Computed values

Ge2TeSe (space group R-3m); r2SCAN + spin-orbit coupling (remark: The undoped crystal's own electrons and holes change the coefficient by 10 μV/K or more up to 10¹⁸ per cm³ at 600 K and up to 10¹⁹ at 900 K, and the second set's often at heavier doping and lower temperature too. Those values hang on the gap, and on giving electrons and holes the same relaxation time. r2SCAN usually makes a gap too narrow. HSE06 gives these bands a gap of 0.44 eV); undoped thermopower at 300 K with ∇T along a 144 μV K⁻¹; undoped thermopower at 600 K with ∇T along a 74 μV K⁻¹; undoped thermopower at 900 K with ∇T along a 32 μV K⁻¹; Seebeck coefficient Sc of the undoped material at 300 K 274 μV K⁻¹; Seebeck coefficient Sc of the undoped material at 600 K 126 μV K⁻¹; Seebeck coefficient Sc of the undoped material at 900 K 73 μV K⁻¹
P21/m Bi2In4S9(100) on Pnma Na2S5(011); r2SCAN+rVV10 with HSE06 band edges; valence band offset of the film with respect to the substrate -1.79 eV; conduction band offset of the film with respect to the substrate -2.26 eV
oP10-FeB₄, uniaxially strained by +3% along [010], zero transverse strain; DFT (r2SCAN); electronic density of states near the Fermi level (within about 0.2 eV) 0.326 states/eV per atom; E_strain 14.84 meV atom⁻¹; axial stress under uniaxial loading (tensile positive) 22.05 GPa
K₂AlH₅ (space group P4/mmm); DFT (r2SCAN) (remark: without LO-TO splitting); ω_max(Γ) 1516 cm^-1
HfZrS3Se (space group Pm); TASK (remark: doubtful); CBM effective mass 0.68 m₀
Zn₄In₃Ga₃As₆Te₄ (space group P1); r2SCAN+rVV10; hydrogenic donor binding energy 4.9 meV; orbit radius of a donor electron in the hydrogenic model 113.8 Å; static permittivity εs in the screened Coulomb potential of a point charge 13.0
Ra₂InSbO₆ (space group Fm3̄m); DFT (r2SCAN); highest O NQR frequency 2.23 MHz
Mg(O2)F2 (space group C2/m); r2SCAN+rVV10; stiffness matrix element C11 99.5 GPa; stiffness matrix element C12 22.0 GPa; stiffness matrix element C13 6.3 GPa; stiffness matrix element C22 94.8 GPa; stiffness matrix element C23 7.0 GPa; stiffness matrix element C33 21.4 GPa
Fe₅O(PO₄)₃ (space group P2₁/m); r2SCAN+U; average partial charge on iron by Bader partitioning 1.61 e; average partial charge on phosphorus by Bader partitioning 3.88 e; average partial charge on oxygen by Bader partitioning -1.51 e
Ba₂GeTeSe₅ (space group Cmc2₁); r2SCAN+rVV10; electric field gradient (EFG) Vzz at germanium nuclei 6.18 ×10²¹ V/m²; η of the EFG at Ge 0.57; magnitude of the Ge quadrupole coupling constant 29.3 MHz; highest Ge NQR frequency 4.75 MHz; electric field gradient (EFG) Vzz at tellurium nuclei -61.3 ×10²¹ V/m²; η of the EFG at Te 0.12
tetragonal Sr₂Nb₅O₉(001)/orthorhombic KAs(001) interface; r2SCAN+rVV10 (remark: this method failed a lab check: work of separation); interfacial work of separation 0.730 J m⁻²
KCrV₂O₇ (space group P2/c); hybrid DFT (HSE06) (remark: the magnetic order is undecided); magnetization M 0.27 μ_B/atom
BaPd₂InSi (space group P4/nmm); DFT (r2SCAN); electronic DOS at the Fermi energy 0.66 per eV per atom
ZnSe, migration of the sodium interstitial, singly positive; RPA+ on r2SCAN's orbitals (remark: this method missed its lab check); Em (3D) 0.95 eV
SnGe₂Si (space group I4̄2d); DFT (r2SCAN); modulus of rigidity 48.7 GPa; E-modulus 118 GPa; ν 0.21; D_calc 4.92 g cm⁻³; bulk modulus 68.2 GPa; universal elastic anisotropy index 0.33
C₁₅H₁₂CdN₄O₄ (space group P1̄); r2SCAN+rVV10; bulk-to-shear modulus ratio 2.18; longitudinal sound velocity vL 4.13 km s⁻¹; shear wave velocity 2.21 km s⁻¹; average sound velocity 2.46 km s⁻¹; TD 342 K; theoretical minimum κL 1.0 W/mK
Ti₄MnCu (space group P4/mmm), point defect Hf_Ti (13-fold site), 1/16 substitution; HISS; electronic density of states near the Fermi level (within about 0.4 eV) 0.688 states/eV per atom
amorphous SiZrO4 on InGaSb2; r2SCAN with hybrid band edges (remark: a learned potential made the glass; this method failed its lab check); electron barrier height 3.239 eV; hole barrier height 3.949 eV
Tl8TeCl6 (space group R-3); r2SCAN+rVV10; energy above hull (E_hull) 88 meV atom⁻¹; cohesive energy per atom 2.90 eV per atom; D_calc 6.71 g cm⁻³; formation energy E_f calculated with spin–orbit coupling (SOC) -0.871 eV per atom
IrGa (space group P2₁3); DFT (r2SCAN); average volume per atom 14.3 Å3/atom [experiment: IrGa (Pm-3m): volume 13.55 Å³/atom (diffraction)]
rock salt HfN (space group Fm3̄m), compare: structure; LDA against the same structure relaxed again; relative energy ΔE_LDA with respect to the trial's reported lower-energy structure 16 meV atom⁻¹
half-Heusler TiPtGe, +1.2% biaxial strain parallel to (110); DFT (r2SCAN) (remark: doubtful); CBM effective mass 0.56 m₀
BaSrMgRh (space group R3m); r2SCAN+rVV10; exfoliation energy (E_exf) 31.3 meV Å⁻²; E_exf per atom 139 meV atom⁻¹; density of states D(EF) of the free-standing layer 0.52 per eV per atom; vacuum potential jump across the isolated layer 0.02 eV; net magnetic moment of the monolayer 0.24 μB per formula unit
BaCu3InS4 (space group Ama2), S vacancy, site 4b at 0.25 0.41 0.73, in the growth that favours it most; r2SCAN with HSE06 band edges (remark: further charges may be stable); formation energy (charge +2, Fermi level at VBM) 2.27 eV; formation energy (charge +1, Fermi level at VBM) 1.76 eV; formation energy (charge 0, Fermi level at VBM) 1.56 eV
Ca3Sc4O9 (space group R3); DFT (r2SCAN); modulus of rigidity 67 GPa; E-modulus 174 GPa
MgNi₄O₈ (space group R3̄m), point defect Va_Ni⁰, 3b lattice site, (x, y, z) = (0, 0, 0.5), Ni-rich chemical potential limit; r2SCAN+U; net moment change 0.0 Bohr magnetons
GaP (space group P4₂/mnm); DFT (r2SCAN); D_calc 3.913 g cm⁻³; avg. NN distance rNN 2.342 Å; a 6.654 Å; lattice parameter c 3.860 Å; avg. NN distance at the P site (4 neighbors) 2.366 Å [experiment: GaP (F-43m): density 4.1297 g/cm³ (single crystal, 300 K)]
RuAg₃Co₂ (space group P3m1); DFT (PBEsol); heat of formation 0.27 eV per atom
HfWN (space group P31m); DFT (r2SCAN); bulk resistivity at room temperature 40.0 uOhm cm
Zn2MoTc2N6 (space group P1); DFT (r2SCAN); bulk modulus B0 223 GPa
LiHgPO₄ (space group I4̄); DFT (r2SCAN); energy above hull (E_hull) 23 meV atom⁻¹; cohesive energy per atom 4.32 eV per atom; D_calc 5.29 g cm⁻³; formation energy E_f calculated with spin–orbit coupling (SOC) -1.913 eV per atom
BaOs2O8 (space group C2/m); r2SCAN+rVV10; electron effective mass mn* (density of states) 2.7 m₀; effective density of states in the conduction band at 300 K 1.1e+20 per cm³; energy separation to the next conduction band of the same spin 0.30 eV; hole mass 7.5 m₀; mh* (DOS) 14 m₀; Nv at 300 K 1.4e+21 per cm³